r2SCAN run on YTa2B2C (I4/mmm) finished: theoretical band gap = 0.0 eV
PET-OMAD-S (machine-learned potential) run on RhIn3 (Pm-3m) finished: atomic volume = 19 Å³ per atom
PBE run on CaRu2Si2 (I4/mmm) finished: magnetic moment per atom = 0.0 μ_B/atom
LDA run on rock-salt PbTe (Fm-3m) finished: atomic volume = 32 Å³ per atom; vs experiment: volume = 33.60 Å³/atom (diffraction)
PBEsol run on Ba3Ir4Pb4 (I-43m) finished: room-temperature resistivity = 106 μΩ cm
PBEsol, Reuss's bound at 300 K run on Mg3Ru2 (P4132) finished: bulk modulus in the Reuss approximation at 300 K calculated with the PBEsol functional = 110.9 GPa
r2SCAN run on Re6Ni7B6 (R-3m) finished: crystallographic density D_x = 12.43 g/cm³, ΔE vs. competing phases = 292 meV per atom, cohesive energy per atom = 6.04 eV/atom
PBEsol run on LiBSiO4 (I-4) finished: lowest optical-branch frequency at the BZ center (negative for an imaginary mode) = 259.7 1/cm, directionally averaged lattice thermal conductivity κ_L at 300 K = 25.09 W/m-K, phonon thermal conductivity κ_ph in the plane normal to c at 300 K = 25.86 W/m-K, c-axis lattice thermal conductivity at 300 K = 23.55 W/m-K, κ_l,avg (300 K, no isotope scattering) = 25.58 W/m-K